{"formula": "Ac2 F8 Hg1", "sg": "No. 12", "xc": "r2SCAN", "electron mass (along b) [m_e]": 0.76, "electron mass (at 23° from c) [m_e]": 0.83, "electron mass (at 23° from [101]) [m_e]": 1.1}
{"formula": "Ag3 Au1 S1 Se1", "sg": "No. 199", "xc": "r2SCAN", "electrons per atom (filled shells, Ag 4d)": 9.9, "band centre from the valence band top (filled shells, Ag 4d) [eV]": -3.78, "electrons per atom (filled shells, Au 5d)": 9.6, "band centre from the valence band top (filled shells, Au 5d) [eV]": -3.97, "electrons per atom (filled shells, Se 4p)": 4.8, "band centre from the valence band top (filled shells, Se 4p) [eV]": -3.15}
{"formula": "Pd3PtS4", "sg": "P42/m", "case": "electrons", "xc": "HSE06 + spin-orbit coupling", "Seebeck coefficient at 300 K (doping 1e+18 per cm³) [μV/K]": -441, "Seebeck coefficient at 300 K (doping 1e+19 per cm³) [μV/K]": -247, "Seebeck coefficient at 300 K (doping 1e+20 per cm³) [μV/K]": -84, "Seebeck coefficient at 300 K (doping 1e+21 per cm³) [μV/K]": -46}
{"formula": "Ba3 O40 Ti20", "sg": "No. 12", "xc": "r2SCAN+U", "energy above hull [meV/atom]": 0.0, "density [g/cm³]": 4.36}
{"formula": "Cr1 Pd2 Pt5", "sg": "No. 139", "xc": "r2SCAN", "mean Bader basin volume (Cr) [Å³]": 9.2, "mean Bader basin volume (Pd) [Å³]": 14.3, "mean Bader basin volume (Pt) [Å³]": 16.4}
{"formula": "YPd2Ga4", "sg": "Pnma", "xc": "r2SCAN", "nearest neighbours (Pd–Ga) [Å]": 2.52, "nearest neighbours (Y–Ga) [Å]": 2.98}
{"formula": "Bi3Se4", "sg": "R-3m", "lab value": "formation enthalpy = -204.5 kJ/mol (powder, 298 K, EMF of concentration cells)", "xc": "rev-vdW-DF2", "energy of formation [eV/atom]": -0.31}
{"formula": "Bi1 Sb4 Sc5", "sg": "No. 71", "xc": "r2SCAN+rVV10", "reflectance (450 nm) [%]": 45, "reflectance (550 nm) [%]": 44, "reflectance (633 nm) [%]": 45, "reflectance (650 nm) [%]": 45}
{"formula": "CdPtRh2O6", "sg": "Cmmm", "xc": "PBEsol+DMFT", "largest lasting moment of a d shell in the paramagnet [μB]": 0.174, "largest instantaneous moment of a d shell [μB]": 1.212}
{"formula": "double perovskite Y2CoMnO6", "xc": "r2SCAN+U", "shear modulus [GPa]": 85.6, "Young's modulus [GPa]": 223, "Poisson ratio": 0.30, "density [g/cm³]": 5.86, "hydrostatic bulk modulus [GPa]": 190, "universal anisotropy index": 0.15}
{"formula": "Ga2 Ir4 La3", "sg": "No. 12", "xc": "r2SCAN", "remark": "metallic, and in good metals electrons carry most of the heat", "bulk over shear modulus": 4.12, "longitudinal sound speed [km/s]": 3.65, "transverse sound speed [km/s]": 1.56, "mean sound speed [km/s]": 1.76, "Debye temperature [K]": 189, "minimum lattice thermal conductivity [W/(m K)]": 0.49}
{"formula": "ZrNb6Al5", "sg": "P6/mmm", "case": "(11-21) surface", "xc": "r2SCAN", "surface energy [J/m2]": 2.06}
{"formula": "Fe1 Ir4 Ti1 Zn2", "sg": "No. 123", "xc": "r2SCAN", "mean Bader basin volume (Ti) [Å³]": 8.3, "mean Bader basin volume (Fe) [Å³]": 9.3, "mean Bader basin volume (Ir) [Å³]": 18.2, "mean Bader basin volume (Zn) [Å³]": 9.7}
{"formula": "LaMnSbO6", "sg": "P312", "xc": "r2SCAN+U", "sizes of spin moments (with spin-orbit coupling, Mn) [μB]": 2.63}
{"formula": "Sc2Ru5GeSi2", "sg": "P4/mbm", "xc": "r2SCAN", "unscreened plasma energy of free electrons [eV]": 3.45, "least unscreened plasma energy over polarisations [eV]": 2.68, "lowest plasmon [eV]": 8.94, "sunlight absorbed by an opaque piece [%]": 53, "daylight through a 10 nm film [%]": 27, "width of hyperbolic range [eV]": 0.00}
{"formula": "scheelite-type YVO4", "case": "+2.4% equibiaxial strain in (100), other strain components zero", "xc": "r2SCAN", "remark": "doubtful", "mean electron mass [m_e]": 3.01}
{"formula": "Ag1 La1 S1 Sr1 Te2", "sg": "No. 63", "case": "(010) facet, film 21.6 angstroms in thickness", "xc": "HISS", "surface ionization energy [eV]": 4.43}
{"formula": "Co1 Ir2 Pt1", "sg": "No. 160", "case": "(11-20) facet, film 6.7 angstroms in thickness", "xc": "PBEsol", "mean distance to the nearest neighbour [Å]": 2.509, "distance between the film's outermost nuclei [Å]": 5.328, "shortest distance between two atoms [Å]": 2.411}
{"formula": "KCaZnBr5", "sg": "C2/c", "xc": "r2SCAN+rVV10 shifted to the HSE06 gap", "refractive index at 589 nm (nearly perpendicular to the bc plane)": 1.76, "refractive index at 589 nm (along b)": 1.78, "refractive index at 589 nm (at 8° from c)": 1.79}
{"formula": "Cu1 La1 Te2", "sg": "No. 10", "xc": "r2SCAN+rVV10", "net moment [μB/atom]": 0.00}
{"formula": "Ag3 Ga8 Y3", "sg": "No. 71", "case": "(001) facet", "xc": "r2SCAN", "surface energy [J/m2]": 1.10}
{"formula": "PbFCl-type LaSF", "case": "(001) facet, outermost layer S, subsurface La, from the bulk band edges", "xc": "r2SCAN", "surface electron affinity [eV]": 4.70}
{"formula": "Ca1 F6 Mn1 Rb2", "sg": "No. 225", "xc": "r2SCAN+U", "electron density of states mass [m_e]": 0.31, "effective density of conduction states at 300 K [per cm³]": 4.4e+18, "distance to the next conduction band of its spin [eV]": 2.62, "distance to the conduction bottom of the other spin [eV]": 0.30, "hole mass [m_e]": 5.5, "hole density of states mass [m_e]": 16}
{"formula": "Al4 In1 Rh5", "sg": "No. 123", "xc": "PBEsol", "calculated band gap [eV]": 0.00}
{"formula": "Mn4 Rh1 Ta1", "sg": "No. 216", "xc": "r2SCAN", "volume [Å³/atom]": 13.8}
{"formula": "Bi1 Cr1 Ge1 O5", "sg": "No. 2", "xc": "r2SCAN+U", "distance to the next valence band of its spin [eV]": 0.04}
{"formula": "Al", "sg": "No. 189", "xc": "r2SCAN", "states at the Fermi level [per eV per atom]": 0.41}
{"formula": "Bi4 S3 Te3", "sg": "No. 160", "case": "V_Te defect, crystallographic site 3a located at 0, 0, 0.19", "xc": "r2SCAN+rVV10 with HSE06 band edges", "remark": "further charges may be stable", "transition level above valence band (+2/+1) [eV]": 0.72, "transition level below conduction band (+2/+1) [eV]": 0.01, "transition level above valence band (+1/0) [eV]": 0.73, "transition level below conduction band (+1/0) [eV]": 0.00}
{"formula": "Al3 In1 Te4", "sg": "No. 221", "xc": "HSE06", "calculated band gap [eV]": 0.00}
{"formula": "RbCeBe2Cl8", "sg": "R-3", "xc": "HSE06", "calculated band gap [eV]": 4.81}
{"formula": "Fe5 Mg1", "sg": "No. 216", "xc": "r2SCAN", "energy of formation [eV/atom]": 0.19}
{"formula": "amorphous As29Ga8Si5Se58", "xc": "r2SCAN+D3", "remark": "a learned potential made the glass", "formation energy [eV/atom]": -0.188}